crystal; symmetry; case; method; result; measured
SrCr2PaO8; I-4m2; -; r²SCAN+U; net spin moment with SOC 1.00 μB per formula unit; -
AgMg2InTe4; I-42m; -; r²SCAN+rVV10; "density ρ 4.86 g/cm3; energy relative to competing phases 9 meV per atom; cohesive energy of the solid 3.10 eV per atom"; -
C14H10O4Sn; P-1; -; r²SCAN+rVV10; "energy above hull (E_hull) 261 meV per atom; cohesive energy of the solid 5.27 eV per atom; density ρ 1.96 g/cm3; formation energy E_f calculated with spin–orbit coupling (SOC) -0.228 eV per atom"; -
La4Ti5O2S12; Amm2; -; r2SCAN; "electron effective mass for density of states calculations 2.0 m_e; Nc at 300 K 7e+19 per cm³; separation between the lowest conduction band and the next one of the same spin 0.10 eV; spin splitting between the conduction band edges 0.33 eV; mh* 2.2 m_e; hole density-of-states effective mass 1.6 m_e"; -
Na2USnTe4; P2/m; -; r²SCAN+rVV10; CBM effective mass 4.20 m_e; -
Lu2SnO4; C2/c; -; PET-MAD, harmonic, on a structure that the potential relaxed and DFT didn't; "MLIP-predicted lowest ω_opt(Γ) (< 0 if imaginary) 68 cm-1; highest Γ-point phonon frequency without LO-TO splitting (machine-learning potential) 657 cm-1; lowest vibrational wavenumber among modes that double the unit cell (machine-learned force field, negative when imaginary) 32 cm-1; wavenumber of the largest imaginary mode from a machine-learned force field (written as negative, 0 if absent) 0 cm-1; highest phonon frequency from a machine-learned interatomic potential 667 cm-1; mean phonon frequency ⟨ω⟩ (MLIP) 291 cm-1"; -
NaY(CO3)2; C2/c; -; HSE06; computed energy gap 6.07 eV; -
Yb2Ti2O7; Fd-3m; -; SCAN; bulk modulus B0 208 GPa; bulk modulus = 219 GPa (high-pressure X-ray diffraction)
scheelite-type KIO4; -; negative charge carriers (e⁻); HSE06 + spin-orbit coupling; "(S²σ/τ)_max at T = 300 K 3.4 ×10¹⁰ W/(m K² s); (S²σ/τ)_max at T = 600 K 9.0 ×10¹⁰ W/(m K² s); (S²σ/τ)_max at T = 900 K 15 ×10¹⁰ W/(m K² s)"; -
BaMg2F8; C2/m; -; r2SCAN; "electron effective mass for density of states calculations 17 m_e; Nc at 300 K 1.8e+21 per cm³; mh* 5.0 m_e; hole density-of-states effective mass 7.8 m_e; effective density of states at the valence band edge at 300 K 5.5e+20 per cm³; energy offset between the first and second valence bands 0.25 eV"; -
BaSr2Ge4; Immm; -; r2SCAN; "reflectance at a wavelength of 450 nm 45 %; reflectance at a wavelength of 550 nm 37 %; reflectance at a wavelength of 633 nm 34 %; reflectance at a wavelength of 650 nm 33 %"; -
KLuS2(10-14) on a BaSnO3(100) substrate; -; -; r²SCAN+rVV10; "W_sep 1.98 J/m2; minimum interfacial distance 2.41 Å; interfacial dipole 0.480 eV"; -